Simulation summary

Calculations on hexagonal H9 Ir2 K3 (P6_3/mmc) with r²SCAN yield a modulus of rigidity (G) of 11.2 GPa, a Young's modulus of 28.5 GPa, a Poisson's coefficient ν of 0.28, a density ρ of 4.19 g/cm³, a B of 21.4 GPa and a universal anisotropy factor AU of 0.43.

Calculations on rhombohedral O12 Rh1 Y6 (R-3) with r²SCAN yield a modulus of rigidity (G) of 67.7 GPa, a Young's modulus of 177 GPa, a Poisson's coefficient ν of 0.31, a density ρ of 5.39 g/cm³, a B of 153 GPa and a universal anisotropy factor AU of 0.16.

With r²SCAN, we obtain for monoclinic N6 Nb1 Y5 (C2/m) a modulus of rigidity (G) of 140 GPa, a Young's modulus of 337 GPa, a Poisson's coefficient ν of 0.21, a density ρ of 6.28 g/cm³, a B of 190 GPa and a universal anisotropy factor AU of 0.01.

Calculations on tetragonal Ga3 Pd4 Sr2 Zn1 (P-4m2) with r²SCAN yield a modulus of rigidity (G) of 19.2 GPa, a Young's modulus of 53.6 GPa, a Poisson's coefficient ν of 0.40, a density ρ of 7.32 g/cm³, a B of 86.3 GPa and a universal anisotropy factor AU of 1.9.

With r²SCAN, we obtain for 6H-perovskite Ba3GdRu2O9 a modulus of rigidity (G) of 50.4 GPa, a Young's modulus of 133 GPa, a Poisson's coefficient ν of 0.32, a density ρ of 6.83 g/cm³, a B of 126 GPa and a universal anisotropy factor AU of 0.28.

With r²SCAN, we obtain for Ta2Mo (P4/mmm) a modulus of rigidity (G) of 64.4 GPa, a Young's modulus of 176 GPa, a Poisson's coefficient ν of 0.37, a density ρ of 14.8 g/cm³, a B of 224 GPa and a universal anisotropy factor AU of 0.36.

With r²SCAN, we obtain for tetragonal Al9 La1 Pt2 (I4_1/amd) a modulus of rigidity (G) of 55.9 GPa, a Young's modulus of 144 GPa, a Poisson's coefficient ν of 0.29, a density ρ of 6.26 g/cm³, a B of 111 GPa and a universal anisotropy factor AU of 0.31.

Measurements on LiH (Fm-3m) find a shear modulus of 35.6 GPa (powder, ultrasonic pulse-echo), a Young's modulus of 77.6 GPa (powder, ultrasonic pulse-echo), a Poisson's ratio of 0.106 (isotropic average of measured elastic constants), a density of 0.78 g/cm³ (cubic, 298 K) and a bulk modulus of 32.4 GPa. Calculations on NaCl-type lithium hydride with r²SCAN yield a modulus of rigidity (G) of 44.5 GPa, a Young's modulus of 94.7 GPa, a Poisson's coefficient ν of 0.07, a density ρ of 0.82 g/cm³, a B of 36.3 GPa and a universal anisotropy factor AU of 0.17.

With r²SCAN, we obtain for chalcopyrite zinc germanium diarsenide a modulus of rigidity (G) of 44 GPa and a Young's modulus of 109 GPa.

Calculations on hexagonal Al3 C3 Y1 (P6_3/mmc) with r²SCAN yield a modulus of rigidity (G) of 146 GPa, a Young's modulus of 340 GPa, a Poisson's coefficient ν of 0.16, a density ρ of 3.91 g/cm³, a B of 167 GPa and a universal anisotropy factor AU of 0.02.

With r²SCAN, we obtain for monoclinic C5 Ti6 (C2/m) a modulus of rigidity (G) of 173 GPa, a Young's modulus of 408 GPa, a Poisson's coefficient ν of 0.18, a density ρ of 4.72 g/cm³, a B of 215 GPa and a universal anisotropy factor AU of 0.02.

Calculations on monoclinic Ca1 Nb1 O6 Sr2 (P2_1/c) with r²SCAN yield a modulus of rigidity (G) of 54.8 GPa, a Young's modulus of 142 GPa, a Poisson's coefficient ν of 0.29, a density ρ of 4.68 g/cm³, a B of 115 GPa and a universal anisotropy factor AU of 0.17.

With r2SCAN+U, we obtain for rhombohedral Cu1 Li1 O6 V2 (R3) a modulus of rigidity (G) of 48 GPa and a Young's modulus of 128 GPa.

As measured, Mg2MnO2(BO3) (Pbam) has a density of 3.8 g/cm³ (fredrikssonite). With r2SCAN+U, we obtain for fredrikssonite (Mg2MnO2(BO3)) a modulus of rigidity (G) of 71.7 GPa, a Young's modulus of 188 GPa, a Poisson's coefficient ν of 0.31, a density ρ of 3.78 g/cm³, a B of 166 GPa and a universal anisotropy factor AU of 2.3.

Calculations on Ba3S4I2 (C2/c) with r2SCAN+rVV10 yield a modulus of rigidity (G) of 15.3 GPa, a Young's modulus of 40.0 GPa, a Poisson's coefficient ν of 0.30, a density ρ of 4.45 g/cm³, a B of 33.6 GPa and a universal anisotropy factor AU of 0.23.

Calculations on HfTi4N4 (I4/m) with r²SCAN yield a modulus of rigidity (G) of 139 GPa, a Young's modulus of 351 GPa, a Poisson's coefficient ν of 0.26, a density ρ of 7.18 g/cm³, a B of 247 GPa and a universal anisotropy factor AU of 0.12.